tetragonal Cs4TlF5 (I4, No. 79) by HSE06 => calculated minimum direct band gap 5.99 eV, calculated E_gap with SO coupling 5.55 eV, calculated smallest direct gap including spin–orbit coupling (SOC) 5.62 eV
rhombohedral Rb3K3ZnF8 (R-3m, No. 166) by HSE06 => calculated minimum direct band gap 6.54 eV, calculated E_gap with SO coupling 6.48 eV
tetragonal Cs2SrV4O12 (P4/mmm, No. 123) by HSE06 => calculated minimum direct band gap 4.23 eV, calculated E_gap with SO coupling 4.23 eV
Tl2Ca2O5 (Cmc21) by HSE06 => calculated minimum direct band gap 2.32 eV, calculated E_gap with SO coupling 2.07 eV, calculated smallest direct gap including spin–orbit coupling (SOC) 2.32 eV
chalcopyrite CdGeP2, single point on the r2SCAN geometry by HISS => calculated minimum direct band gap 2.09 eV [experiment: band gap 1.8 eV (77 K, direct, E parallel c, photoluminescence)]
trigonal NaCaRuCl6 (P-31c, No. 163) by HSE06 => calculated minimum direct band gap 2.19 eV
trigonal KNiIrBr6 (P312, No. 149) by r2SCAN+U+rVV10 => calculated minimum direct band gap 2.12 eV, calculated E_gap with SO coupling 1.85 eV
triclinic KPH2Cl8 (P-1, No. 2) by HSE06 => calculated minimum direct band gap 3.44 eV, calculated E_gap with SO coupling 3.34 eV
monoclinic KNd(SO4)2 (P21/c, No. 14) by HSE06 (remark: 4f levels left out) => calculated minimum direct band gap 7.54 eV
Cu2SiSe3 (Cmc21) by HSE06 => calculated minimum direct band gap 1.75 eV, calculated E_gap with SO coupling 1.69 eV
CsFe2Cl6 (C2) by HSE06 => calculated minimum direct band gap 1.82 eV
CuIn2AsS2 (I-4m2) by HSE06 => calculated minimum direct band gap 0.67 eV
monoclinic RbAgRuCl6 (C2, No. 5) by r2SCAN+rVV10 => calculated minimum direct band gap 0.22 eV
trigonal Sr6N3ClF2 (P-3m1, No. 164) by HSE06 => calculated minimum direct band gap 2.78 eV, calculated E_gap with SO coupling 2.64 eV
orthorhombic LuGeAsTe4 (Pnma, No. 62) by HSE06 => calculated minimum direct band gap 0.63 eV
triclinic C30H37NO6 (P1, No. 1) by HSE06 => calculated minimum direct band gap 3.92 eV, calculated E_gap with SO coupling 3.92 eV
triclinic C26H26Br2O2P2 (P-1, No. 2) by r2SCAN+rVV10 => calculated minimum direct band gap 3.48 eV
monoclinic Ag2ZnGeTe2Se2 (C2, No. 5) by HSE06 => calculated minimum direct band gap 0.60 eV, calculated E_gap with SO coupling 0.46 eV
orthorhombic Ta2O5 (Pmmn, No. 59) by r2SCANh => calculated minimum direct band gap 4.36 eV, calculated E_gap with SO coupling 3.70 eV, density ρ 7.64 g/cc, E_compound − E_competing phases 12 meV atom⁻¹ [experiment: Ta2O5 (Amm2): band gap 4.0 eV (powder, diffuse reflectance); Ta2O5 (phase not stated): band gap 4.0 eV, density 8.2 g/cm³ (printed as specific gravity)]
monoclinic FrAl5S8 (C2/m, No. 12) by HSE06 => calculated minimum direct band gap 3.34 eV, calculated E_gap with SO coupling 2.84 eV, calculated smallest direct gap including spin–orbit coupling (SOC) 3.34 eV
tetragonal Ag2MnAsS4 (I-4, No. 82) by HSE06 => calculated minimum direct band gap 0.69 eV
tetragonal Li7VN4 (P42/nmc, No. 137) by r²SCAN => calculated minimum direct band gap 2.62 eV
monoclinic C12H16N4O6S (P21, No. 4) by HSE06 => calculated minimum direct band gap 4.37 eV, calculated E_gap with SO coupling 4.34 eV
triclinic CsTiSe2S (P-1, No. 2) by HSE06 => calculated minimum direct band gap 1.73 eV, calculated E_gap with SO coupling 1.66 eV